| compound | space group | case | method | remark | result | expt. |
|---|---|---|---|---|---|---|
| Ni6VNb | P-6m2, hexagonal | - | r2SCAN meta-GGA | - | E_form -0.22 eV atom⁻¹ | - |
| VPdSrO5 | P-1, triclinic | - | r2SCAN meta-GGA | - | average atomic basin volume of strontium from Bader analysis 16.4 Å³; average atomic basin volume of palladium from Bader analysis 13.7 Å³; average atomic basin volume of vanadium from Bader analysis 7.5 Å³; average atomic basin volume of oxygen from Bader analysis 14.1 Å³ | - |
| GaSbTe2 | R-3m | - | HSE06 hybrid DFT | - | calculated band gap including spin-orbit coupling 0.00 eV | - |
| delafossite silver aluminium oxide | R-3m, rhombohedral | Fe_Al | HSE06 hybrid DFT | - | (−/0) level relative to the valence band maximum 2.72 eV; (−/0) level's depth below the conduction band minimum 0.09 eV | - |
| Ge2TeS2 | Cc, monoclinic | T = 600 K | r²SCAN+rVV10 | - | median mean free path Λ of thermal energy carriers 5.2 nm; median phonon group velocity (heat-carrying modes) 1.3 km/s; median τ of heat-carrying phonons 3.7 ps | - |
| NpTlLiF6 | P-31c, trigonal | - | r2SCAN meta-GGA | - | distance to the convex hull 82 meV/atom; E_coh 4.79 eV atom⁻¹; mass per unit volume 5.68 g/cc; formation energy with SOC -3.289 eV atom⁻¹ | - |
| rhombohedral Sb(0001)/orthorhombic TlF(100) | - | - | r²SCAN+rVV10 with HSE06 band edges | this method failed a lab check: a barrier's change between two metals on one substrate | n-SBH 1.55 eV; p-SBH 1.94 eV | - |
| Pt2Se3Te | P3m1, trigonal | - | vdW-DF-cx | - | average volume per atom 21.0 Å^3/atom | - |
| Ti3Sb4 | I4/mmm | - | vdW-DF2 | - | electronic density of states near the Fermi level (within about 0.2 eV) 0.728 states/eV per atom | - |
| InFeCsH6 | P312, trigonal | - | r2SCAN meta-GGA | - | average atomic basin volume of cesium from Bader analysis 39.9 Å³; average atomic basin volume of iron from Bader analysis 11.1 Å³; average atomic basin volume of indium from Bader analysis 18.2 Å³; average atomic basin volume of hydrogen from Bader analysis 8.2 Å³ | - |
| MoTa8 | I4/mmm, tetragonal | - | r2SCAN meta-GGA | - | net magnetic moment μ 0.00 Bohr magnetons per atom | - |
| AlGa3O6 | R-3, rhombohedral | (01-12) face, terminated by 2 O over GaAl, 2 O and 2 Ga, from the bulk band edges | HSE06 hybrid DFT | - | VBM depth below vacuum 9.15 eV | - |
| Bi7Pd2Ba3 | Cmmm, orthorhombic | - | r²SCAN+rVV10 | - | worst-axis ρ_0λ 75.8 ×10⁻¹⁶ Ω m² | - |
| MnCuTeSe | R3m, rhombohedral | - | r²SCAN+rVV10 | - | absolute value of the spin moment μ_S at the Mn site (SOC included) 4.14 μ_B | - |
| Ni6Cu3Al | P21/m | - | r2SCAN meta-GGA | - | ħω_p 4.11 eV; Fermi-surface rms average of v_F 3.02 ×10⁵ m/s; ρ_0λ product 12.0 ×10⁻¹⁶ Ω m²; lowest plasma frequency ω_p 3.74 eV; Drude plasma energy (maximum over directions) 4.35 eV; ρλ product along the best axis 10.1 ×10⁻¹⁶ Ω m² | - |
| A15 PtCr3 | Pm-3n, cubic | pressurized to 6 GPa | r2SCAN meta-GGA | - | cell parameter a 4.605 Å; mass per unit volume 11.94 g/cc; average nearest-neighbour interatomic distance 2.371 Å; d_min(Cr–first shell) 2.303 Å; longest center-to-vertex distance in the Cr coordination polyhedron 2.820 Å; volume strain ε_V -2.033 % | PtCr3 (Pm-3n) at ambient pressure: a = 4.712 Å (diffraction) |
| Na2TlLaI6 | R3 | - | r²SCAN+rVV10 | - | E_form -1.39 eV atom⁻¹ | - |
| CuFe2Ge | P-3m1, trigonal | - | r2SCAN meta-GGA | - | maximum local magnetic moment 2.71 μ_B; saturation magnetisation μ_0M_s 1.16 T; absolute value of the spin polarization at E_F 5 %; E(lowest non-FM order) − E(FM) 21 meV per magnetic atom | - |
| BaGd2ZnO5 | Pnma | - | r2SCAN meta-GGA | - | n-type DOS effective mass 1.1 m0; effective DOS N_c (T = 300 K) 2.9e+19 cm^-3; energy of the next same-spin conduction band above the lowest conduction band 0.11 eV; hole mass 1.1 m0; valence-band density-of-states effective mass 1.8 m0; N_v at 300 K 6.2e+19 cm^-3 | - |
| Fe5Hf4Sc | P4/mmm, tetragonal | - | r2SCAN meta-GGA | - | N(E_F) with SOC 0.23 per eV per atom; cohesive energy E_c including the spin-orbit interaction 5.20 eV atom⁻¹ | - |
| In4Bi2S9 | P2_1/m, monoclinic | - | r²SCAN+rVV10 | - | κ_L along a at 300 K (BTE, r2SCAN) 0.52 W m-1 K-1; lattice contribution to the thermal conductivity along b at 300 K (Boltzmann transport, r2SCAN meta-GGA) 1.46 W m-1 K-1; κ_ph ∥ c (300 K, BTE, r2SCAN) 0.53 W m-1 K-1; phonon MFP at 50% of cumulative κ_L at 300 K from the Boltzmann transport equation with r2SCAN 5.7 nm; directionally averaged lattice thermal conductivity κ_l at 300 K for a monoisotopic composition (Peierls–Boltzmann equation, r2SCAN) 0.84 W m-1 K-1; four-phonon (4ph) share of scattering among the phonons responsible for heat transport at 300 K from the Peierls–Boltzmann equation in r2SCAN 15.0 % | - |
| ZnNiCoNb | F-43m, cubic | - | r2SCAN meta-GGA | - | CIE L* 78; CIE a* 10; colour coordinate b* 1; C* (CIELAB color) 10 | - |
| Pd3Ca2O8 | R-3m, rhombohedral | - | r2SCAN meta-GGA | - | average volume per atom 12.9 Å^3/atom | - |
| telluronevskite (Bi3TeSe2) | P-3m1, trigonal | - | r²SCAN+rVV10 | - | reflectance at a wavelength of 450 nm 63 %; reflectance at a wavelength of 550 nm 58 %; reflectance at a wavelength of 633 nm 52 %; reflectance at a wavelength of 650 nm 52 % | - |
| Tl2ScYSe4 | P-1, triclinic | ordered P-1 structure | r2SCAN meta-GGA | - | average volume per atom 27.7 Å^3/atom | - |
| LiYNa2I5Br | P1, triclinic | - | r2SCAN meta-GGA | - | lowest zone-centre optic mode frequency (negative when imaginary) 33.23 1/cm | - |
| GaZnIrCo | F-43m, cubic | - | r2SCAN meta-GGA | - | E_form -0.28 eV atom⁻¹ | - |
| AlCuRuPt | P4_2/mmc, tetragonal | - | GGA-PBEsol | - | elastic stiffness coefficient c13 188.1 GPa; elastic stiffness coefficient c33 302.5 GPa; elastic stiffness coefficient c44 133.3 GPa; highest spin moment of any atom 0.308 μ_B; Poisson's ratio (Voigt–Reuss–Hill average) 0.328; polycrystalline P-wave velocity 5.299 km/s | - |
| hexagonal-diamond Ge | P63/mmc | Ga on Ge's site | HSE06 hybrid DFT | - | (−/0) level relative to the valence band maximum 0.02 eV; (−/0) level's depth below the conduction band minimum 0.37 eV | Ge (Fd-3m): defect level above the valence band = 0.01 eV (for Ga, acceptor); Ge (diamond, Fd-3m): defect level above the valence band = 0.0108 eV (for Ga, acceptor, substitutional) |
| Cr2V3 | I4/mmm, tetragonal | - | r2SCAN meta-GGA | - | Fermi-level density of states 0.96 per eV per atom | - |
| Ti2Ba3O7 | Fmm2, orthorhombic | - | r2SCAN meta-GGA | - | elastic stiffness C11 219 GPa; elastic stiffness C12 76.1 GPa; elastic stiffness C13 9.9 GPa; elastic stiffness C22 204 GPa; elastic stiffness C23 74.3 GPa; elastic stiffness C33 186 GPa | - |
| PbFCl-type neodymium oxide chloride | - | V_Nd | HSE06 hybrid DFT | further charges may be stable; 4f levels left out | (+/3+) level relative to the valence band maximum 0.78 eV; (+/3+) level's depth below the conduction band minimum 5.28 eV; (−/+) level relative to the valence band maximum 1.57 eV; (−/+) level's depth below the conduction band minimum 4.49 eV; (3−/−) level relative to the valence band maximum 2.00 eV; (3−/−) level's depth below the conduction band minimum 4.07 eV | - |